| Formula | Symmetry | Case | experiment | Method | Remark | Result |
|---|---|---|---|---|---|---|
| PbPdLu | P-62m | - | - | r²SCAN | - | bulk modulus 97 GPa |
| CuLu2NaS4 | C2/m | - | - | r²SCAN | - | density 5.61 g/cm³; energy above competing phases 40 meV/atom; cohesive energy 4.97 eV/atom |
| Lu2Ba2O4Te | Cmmm | - | - | PBE | - | density 7.07 g/cm³; energy above competing phases 91 meV/atom; cohesive energy 5.85 eV/atom |
| chalcopyrite CaGeN2 | - | - | - | r²SCAN+rVV10 | - | energy of formation -0.87 eV/atom |
| Be3Sc2C3 | P3m1 | - | - | r²SCAN | - | volume 9.6 Å³/atom |
| AlB2-type NbB2 | P6/mmm | - | - | PBE | - | resistivity times mean free path, ρλ (in the basal plane) 6.051 10⁻¹⁶ Ω m²; resistivity times mean free path, ρλ (along c) 5.962 10⁻¹⁶ Ω m² |
| ZnTe | - | -0.5% (001) biaxial strain | unstrained ZnTe (sphalerite, F-43m): band gap 2.2 eV | PBE0 | - | computed smallest direct gap 2.910 eV |
| MnS | P42/mnm | - | - | r²SCAN+rVV10 | - | net moment 0.00 μB/atom |
| CoCuAl2 | Pmc21 | - | - | PET-OMat-S (machine-learned potential) | - | volume 12.7 Å³/atom |
| Cu2CaSrSb4 | P4mm | - | - | r²SCAN+rVV10 | - | density 6.23 g/cm³; energy above competing phases 31 meV/atom; cohesive energy 3.53 eV/atom; states at Fermi level 0.43 per eV per atom |
| Al2BP3O12 | P1 | - | - | r²SCAN | without LO-TO splitting | top optical phonon 1285 cm-1 |
| MgKP | P4/nmm | - | - | r²SCAN | - | volume 24.9 Å³/atom |
| HgCuSBr | Pna2_1 | - | - | r²SCAN+rVV10 | - | energy of formation -0.36 eV/atom |
| Co | Fm-3m | NSP calculation | Co (fcc, Fm-3m): density 8.8 g/cm³ (298 K), cohesive energy 440 kJ/mol (heat of atomization at 298 K) | r²SCAN | - | density 9.85 g/cm³; cohesive energy 4.23 eV/atom; states at Fermi level 1.856 per eV per atom |
| TiN: the TiN(001) surface with 1 N and 4 O added, structure 45e0b8 | - | - | - | r²SCAN | - | energy from the start 0.30 eV |
| ZnSr2N2 | I4/mmm | - | volume 19.24 Å³/atom (diffraction) | PBEsol | - | volume 18.6 Å³/atom |